Simulation summary

formula & symmetry & functional & intraband plasma frequency [eV] & lab value \\
\hline
Pd4Se & P-421c, #114 & r2SCAN, from the optical spectrum & 2.61 & - \\
Ti3TaO8 & P-4m2, #115 & r2SCAN, from the optical spectrum & 1.98 & - \\
HfTi3C4 & Cmmm & r2SCAN, from the optical spectrum & 3.71 & - \\
cubic SrMoO3 & Pm-3m & r2SCAN, from the optical spectrum & 3.36 & - \\
LiCu2InS4 & I-4 & r2SCAN+rVV10, from the optical spectrum & 2.88 & - \\
Hf2Sn & P63/mmc, #194 & r2SCAN, from the optical spectrum & 2.63 & - \\
ZrN & P63/mmc & r2SCAN+rVV10, from the optical spectrum & 4.67 & ZrN (Fm-3m): plasma energy 7.66 eV (film, 295 K, Drude-Lorentz fit to published optical spectra) \\